First-principles data

Ir$_2$Si (space group Fm$\bar{3}$m, #225) by PET-OMAD-S (machine-learned potential) => aggregate compressional wave velocity V$_P$ 4.821 km s⁻¹, polycrystalline transverse sound velocity 2.153 km s⁻¹, Debye temperature Θ$_D$ from the average sound velocity 296.2 K
ZrFeRhGa (space group F$\bar{4}$3m, #216) by MACE-MPA-0 (machine-learned potential) => aggregate compressional wave velocity V$_P$ 5.307 km s⁻¹, polycrystalline transverse sound velocity 2.710 km s⁻¹, Debye temperature Θ$_D$ from the average sound velocity 366.0 K
Y2CuGa (space group Fm-3m) by PET-OMat-S (machine-learned potential) => aggregate compressional wave velocity V$_P$ 4.296 km s⁻¹, polycrystalline transverse sound velocity 2.337 km s⁻¹, Debye temperature Θ$_D$ from the average sound velocity 276.3 K
SrPtIn (space group P2$_1$3, #198) by PET-OMat-S (machine-learned potential) => aggregate compressional wave velocity V$_P$ 2.919 km s⁻¹, polycrystalline transverse sound velocity 1.296 km s⁻¹, Debye temperature Θ$_D$ from the average sound velocity 140.8 K
NaBa2O6Br (space group Fm-3m) by MACE-MPA-0 (machine-learned potential) => aggregate compressional wave velocity V$_P$ 4.732 km s⁻¹, polycrystalline transverse sound velocity 2.681 km s⁻¹, Debye temperature Θ$_D$ from the average sound velocity 365.9 K
Rb2HgF6 (space group Fm-3m) by PET-MAD-S 1.6 (machine-learned potential) => aggregate compressional wave velocity V$_P$ 2.441 km s⁻¹, polycrystalline transverse sound velocity 1.381 km s⁻¹, Debye temperature Θ$_D$ from the average sound velocity 174.2 K
La6Al2O (space group Fm-3m) by MACE-MPA-0 (machine-learned potential) => aggregate compressional wave velocity V$_P$ 3.542 km s⁻¹, polycrystalline transverse sound velocity 1.835 km s⁻¹, Debye temperature Θ$_D$ from the average sound velocity 200.7 K
Ga$_2$Al$_4$Sb$_3$As$_3$ (space group Pmm2, #25) by DFT (PBEsol) => aggregate compressional wave velocity V$_P$ 4.854 km s⁻¹, polycrystalline transverse sound velocity 2.745 km s⁻¹, Debye temperature Θ$_D$ from the average sound velocity 307.6 K
AlVO$_4$ (aluminum vanadate) (space group F$\bar{4}$3m, #216) by MACE-MPA-0 (machine-learned potential) => aggregate compressional wave velocity V$_P$ 8.255 km s⁻¹, polycrystalline transverse sound velocity 3.444 km s⁻¹, Debye temperature Θ$_D$ from the average sound velocity 414.7 K
ZnAg (space group Fd-3m) by SevenNet-0 (machine-learned potential) => aggregate compressional wave velocity V$_P$ 3.388 km s⁻¹, polycrystalline transverse sound velocity 1.163 km s⁻¹, Debye temperature Θ$_D$ from the average sound velocity 154.5 K; vs measured: ZnAg (Pm-3m): Debye temperature 217.1 K (polycrystal, calorimetric, adiabatic calorimetry)
YCu$_2$Sn (space group Fm$\bar{3}$m, #225) by PET-OMAD-S (machine-learned potential) => aggregate compressional wave velocity V$_P$ 4.152 km s⁻¹, polycrystalline transverse sound velocity 2.049 km s⁻¹, Debye temperature Θ$_D$ from the average sound velocity 263.9 K
TiNbV$_4$ (space group F$\bar{4}$3m, #216) by SevenNet-0 (machine-learned potential) => aggregate compressional wave velocity V$_P$ 5.924 km s⁻¹, polycrystalline transverse sound velocity 2.384 km s⁻¹, Debye temperature Θ$_D$ from the average sound velocity 325.9 K